compound & space group & case & functional & remark & result & observed \\
\hline
AlMo(PO$_4$)$_3$ & R$\bar{3}$ & - & r2SCAN & - & enthalpy of formation -2.4 eV atom⁻¹ & - \\
Pb2O3 & R-3 & - & r2SCAN & - & static dielectric constant 13 & Pb2O3 (P21/c): static permittivity 15 (powder, 300 K, dielectric measurement) \\
SiSn & P6$_3$mc & - & r2SCAN & - & volume per atom 27 Å³ per atom & - \\
Ti$_5$MoN$_6$ (titanium molybdenum nitride) & P$\bar{6}$2m & - & PBEsol & - & computed band gap 0.0 eV & - \\
Sr$_2$MnAlO$_6$ (strontium manganese aluminum oxide) & Fm$\bar{3}$m & - & r2SCAN+U & - & interband part of Im ε(ω) at a photon energy of 0.5 eV 10; interband part of Im ε(ω) at a photon energy of 0.75 eV 2.1; interband part of Im ε(ω) at a photon energy of 1 eV 0.65; interband part of Im ε(ω) at a photon energy of 1.25 eV 0.23; interband part of Im ε(ω) at a photon energy of 1.5 eV 0.11; interband part of Im ε(ω) at a photon energy of 2 eV 0.08 & - \\
lautite (CuAsS) & Pnma & - & r2SCAN & - & one-dimensional r.m.s. amplitude of vibration of copper atoms at 298 K 0.114 angstrom; one-dimensional r.m.s. amplitude of vibration of arsenic atoms at 298 K 0.091 angstrom; one-dimensional r.m.s. amplitude of vibration of sulfur atoms at 298 K 0.094 angstrom & - \\
Fr3ZnH5 & I4/mcm & - & HSE06 & - & computed direct gap E$_g$^dir 3.35 eV; computed energy gap including spin-orbit interaction 3.30 eV; computed E$_g$^dir (with SOC) 3.32 eV & - \\
C10H19Br2N3 & P21 & - & r2SCAN+rVV10 & - & shear modulus μ 4.1 GPa; Young's modulus of elasticity 11.1 GPa; ν 0.35; crystallographic density D$_x$ 1.66 g cm⁻³; bulk modulus B 12.2 GPa; elastic anisotropy (universal index) 4.6 & - \\
CdSnSi$_2$O$_7$ & C2 & - & v2-sregTM & - & hole effective mass (harmonic mean over directions) 1.822 m_0; optical transition energy (median) 10.82 eV & - \\
Fr$_2$RaZn$_3$F$_{12}$ (francium radium zinc fluoride) & R$\bar{3}$m & - & r2SCAN & - & DOS at E$_F$ 0.23 per eV per atom & - \\
CaCo$_2$SiP & I4mm & Fe-for-Co substitution (Fe$_\text{Co}$), 1 out of 10 & PBEsol & - & DOS within ~0.4 eV of E$_F$ 0.587 states/eV per atom & - \\
Cu2AgAu2Zn2 & C2/m & - & r2SCAN & - & zz component of the Zn electric-field-gradient tensor in its principal axis system 2.51 ×10²¹ V/m²; electric field gradient asymmetry η at the zinc nucleus 0.18; absolute value of the nuclear quadrupole coupling constant of zinc 7.40 MHz; highest ν$_{NQR}$(Zn) 2.20 MHz & - \\
Ca-Mg-Sn compound CaMgSn & Pnma & - & HSE06 with spin–orbit coupling & - & intrinsic Seebeck coefficient along the c axis at 300 K -81 μV K⁻¹; intrinsic Seebeck coefficient along the c axis at 600 K -79 μV K⁻¹; intrinsic Seebeck coefficient along the c axis at 900 K -65 μV K⁻¹ & - \\
beta-RuP$_4$ & P$\bar{1}$ & - & r2SCAN+D4 & - & enthalpy of formation -0.6 eV atom⁻¹ & - \\
Pm-3m Cu3Au(111) on P-3m1 La2O2Se(0001) & - & - & r2SCAN+rVV10 with HSE06 band edges & this method failed a lab check: a barrier's change between two metals on one substrate & electron Schottky barrier 1.63 eV; hole Schottky barrier 1.63 eV & - \\
Er$_2$Ru$_2$O$_7$ (erbium ruthenium oxide) & Fd$\bar{3}$m & calculated at 300 K & r2SCAN & - & lattice component of thermal conductivity (κ$_l$) 4.4 W/(m·K); isotope-pure lattice thermal conductivity (LTC) 4.4 W/(m·K); lattice thermal conductivity including grain-boundary scattering (100 nm grains) 2.7 W/(m·K); phonon thermal diffusivity D$_{ph}$ 1.6 mm²/s; C$_V$ per unit volume 2.75 MJ/(m³ K); heat-capacity-weighted mean anharmonic linewidth relative to frequency (%) 3.2 & - \\